Calculated properties

| Crystal | Space group | Case | Method | Remark | Result | experiment |
|---|---|---|---|---|---|---|
| CrB-type CaSi | Cmcm | at 8 GPa | PET-MAD-S 1.6 (machine-learned potential) | - | volume 21.1 Å3/atom | CaSi (Cmcm) at ambient pressure: volume 24.22 Å³/atom (diffraction) |
| InLiGeTe4 | I-4 | - | DFT-HSE06 | - | calculated band gap 1.66 eV | - |
| α-quartz SiO2 | P3121 | +2.4% biaxial strain in the (0001) plane, other dimensions held | HSE06@PBE | - | calculated band gap 7.53 eV | unstrained SiO2 (quartz, P3121): band gap 9.0 eV (approximate) |
| BaScO4B | P-6 | - | DFT-r2SCAN | - | elastic shear modulus 39.1 GPa; E 104 GPa | - |
| Bi2Ag3K2Cs | R-3m | - | DFT-HSE06 | - | calculated minimum direct energy gap 1.48 eV | - |
| CrSbTe | P2_13 | - | DFT-PBE | - | E_form -0.06 eV per atom | - |
| FeBi2KO6 | R3 | - | DFT-r2SCAN | - | mass density 7.46 g/cm3; energy above the convex hull of competing phases 71 meV/atom; cohesive energy (E_coh) 4.05 eV per atom | - |
| Eu3Cu2Zn2P4 | P-3m1 | - | DFT-r2SCAN | - | max. atomic moment 6.80 Bohr magnetons; saturation magnetisation μ_0M_s 1.14 T; magnitude of the spin polarization at the Fermi level 100 %; energy by which FM order is favored over the best competing order 2 meV per magnetic atom | - |
| MnKO2 | P2_1/m | - | r2SCAN+U | - | mass density 3.53 g/cm3; energy above the convex hull of competing phases -67 meV/atom | - |
| TaLiOF4 | I-4 | - | DFT-r2SCAN | - | mass density 4.98 g/cm3; cohesive energy (E_coh) 5.65 eV per atom | - |
| GaAlNAs | P3m1 | - | DFT-PBEsol | doubtful | mean density of states in a window of roughly ±0.4 eV centred on E_F 0.095 states/eV per atom | - |
| rock-salt LaSb | - | - | DFT (LDA) | - | C44 19.85 GPa; polycrystalline Poisson's ratio ν (Hill average) 0.268; polycrystalline longitudinal sound velocity 4.052 km/s; transverse elastic wave velocity in the polycrystal 2.281 km/s; Debye temperature (elastic) 235.6 K | Debye temperature 190 K (NaCl type, single crystal) |